First-principles data

We ran PBEsol+DMFT at 600 K, paramagnetic on Sr2Mn2ZnAs2O2 (space group I4/mmm) (double counting: following, kelvin: 600) and found that its gap of the paramagnet by DMFT is 0.8 eV, its paramagnet's largest lasting local moment along one axis by DMFT is 4.5 μB and its largest instantaneous local moment along one axis by DMFT is 4.59 μB.
We ran r²SCAN on Tl2ThSn2Te5 (space group C2/m) and found that its electronic permittivity is 15.43.
When Sr2Rh (space group Pnma) is calculated with r²SCAN, the density is 5.12 g/cm³, the cohesive energy is 3.15 eV/atom and the states at Fermi level is 0.59 per eV per atom.
We ran HSE on TbCuS2 (space group P2_1/c) (remark: 4f levels left out) and found that its theoretical band gap is 2.19 eV.
We ran r²SCAN on LaMgCuSb2 (space group P3m1) and found that its net moment is 0.00 μB/atom.
When ε-FeO(OH) (space group Pmn2_1) is calculated with a learned potential, quasi-harmonic to first order, on a structure that the potential relaxed and DFT didn't, the mean linear thermal expansion at 300 K by a learned potential is 8.9 10⁻⁶/K, the mean linear thermal expansion from 300 to 1000 K by a learned potential is 11.3 10⁻⁶/K, the mean Grüneisen parameter at 300 K by a learned potential is 1.32, the thermal pressure coefficient at 300 K by a learned potential is 4.05 MPa/K, the thermal expansion along a at 300 K by a learned potential is 6.6 10⁻⁶/K and the thermal expansion along b at 300 K by a learned potential is 14.0 10⁻⁶/K. In experiments on FeO(OH) (Pmn21), the linear thermal expansion coefficient is 8.67 10⁻⁶/K (300 K, synchrotron X-ray diffraction) and the linear thermal expansion coefficient is 8.7 10⁻⁶/K (give or take 2.3, at 300 K, by x-ray diffraction under pressure).
We ran a learned potential, quasi-harmonic to first order, on a structure that the potential relaxed and DFT didn't on LiNi2Ga3 (space group Immm) and found that its mean linear thermal expansion at 300 K by a learned potential is 20.8 10⁻⁶/K, its mean Grüneisen parameter at 300 K by a learned potential is 2.26, its thermal pressure coefficient at 300 K by a learned potential is 6.87 MPa/K, its thermal expansion along a at 300 K by a learned potential is 26.6 10⁻⁶/K, its thermal expansion along b at 300 K by a learned potential is 26.2 10⁻⁶/K and its thermal expansion along c at 300 K by a learned potential is 9.7 10⁻⁶/K.
When O3-NaRhO2 is calculated with DFT-LDA, the theoretical smallest direct gap is 1.317 eV. Measurements on it find a band gap of 1.8 eV (298 K, UV-vis diffuse reflectance).
When Rb2K2BeAs2 (space group R-3m) is calculated with r²SCAN, the density is 2.64 g/cm³, the energy above competing phases is 1 meV/atom and the cohesive energy is 2.37 eV/atom.
We ran r²SCAN, for the best-conducting or the mean polarisation on Li2MgGa3 (space group I4_1/amd) and found that its energy of the lowest plasmon for the best-conducting or the mean polarisation is 13.07 eV.
We ran r²SCAN on GaAs grown in a hydrogen ambient (10^−1 bar, 1000 °C, anion share 0.69) with Zn at a doping level of 10^20.44 cm⁻³ and given a post-growth anneal at 550 °C and found that its log10 of the holes per cm³ is 20.44, its acceptor level is 0.0222 eV and its supersaturation is -0.281 eV.
We ran HSE on MoRe3Al2B4 (space group Amm2) and found that its energy of formation is -0.42 eV/atom.
When Te2GeO6 (space group P2_1/c) is calculated with PET-OMAD-S (machine-learned potential), the volume is 14.5 Å³/atom. As measured, Te2GeO6 (P21/c) has a volume of 14.81 Å³/atom (293 K, diffraction).
We ran GGA-PBEsol on CuGaS2 (space group P3m1) and found that its energy of formation is -0.52 eV/atom.
We ran r²SCAN on PaRu2Os2B4 (space group P4_2) and found that its excess of the states just below the Fermi level over those just above is -38 % and its density of states on the side that has fewer is 0.29 per eV per atom.
When Ti2TcSn (space group Fm-3m) is calculated with r²SCAN, the density is 7.80 g/cm³, the cohesive energy is 5.03 eV/atom and the states at Fermi level is 0.80 per eV per atom.
We ran r²SCAN+U on YCoO3 (space group P21/m) and found that its energy of formation is -2.61 eV/atom.
We ran r²SCAN on Tl2PbSb (space group P4/nmm) and found that its energy above competing phases is 62 meV/atom and its states at Fermi level is 0.43 per eV per atom.
We ran HSE with 33% exact exchange on CuInSe2-based alloy (CuGaSe2 fraction: 30%, dopant: Li, doping level: 10^19/cm³, growth temp.: 650 °C, anion share: 1, Cu share: 0.75) and found that its acceptor level is 0.0393 eV and its supersaturation is -0.513 eV.
We ran r²SCAN+rVV10 on TiSnS3 (space group Pnma) and found that its energy of formation is -1.12 eV/atom.
When β-SiC (-0.5% isotropic strain within the (001) plane) is calculated with GFN1-xTB (tight binding), the theoretical band gap is 1.90 eV. Experimentally, unstrained SiC (3C, F-43m) has a band gap of 2.2 eV (298 K).
When hexagonal close-packed Ti (under 12 GPa) is calculated with GGA-PBE (remark: doubtful), the mean Fermi velocity is 2.755 10⁵ m/s.
We ran r²SCAN+rVV10 on TlYTe2 (space group P-3m1) and found that its density is 6.56 g/cm³, its energy above competing phases is 31 meV/atom and its cohesive energy is 4.14 eV/atom. In the lab, TlYTe2 (α-NaFeO2 type, R-3m) shows a density of 6.49 g/cm³ (X-ray density).
We ran PET-OMat-S (machine-learned potential) on AgCuGa (space group P3m1) and found that its lowest optical phonon at the zone centre (negative if imaginary) is 59.54 cm⁻¹.